Simulation summary

formula & space group & case & method & result & experiment \\
\hline
Pm-3m Ti3AlN(110) on R-3c GaF3(10-14) & - & - & r2SCAN+rVV10 & shortest film–substrate distance 1.95 angstrom; interface dipole potential -3.50 eV & - \\
Ba$_2$ZrTiO$_6$ & No. 225 & O-site vacancy, in the growth regime where the defect forms most readily & r2SCAN with HSE06 band edges & charge-state +2 formation energy (E$_F$ at the VB maximum) -6.05 eV; charge-state +1 formation energy (E$_F$ at the VB maximum) -2.37 eV & - \\
CeCuSi & No. 194 & - & r2SCAN & magnetisation μ$_{0M}$ 0.20 T; P(E$_F$) 78 % & saturation moment per atom 0.4 μB (powder, 4.2 K, magnetization to 35 T extrapolated to zero field) \\
GeSi$_3$ & No. 115 & at 1 GPa & LDA & V/N 20.1 Å^3/atom & - \\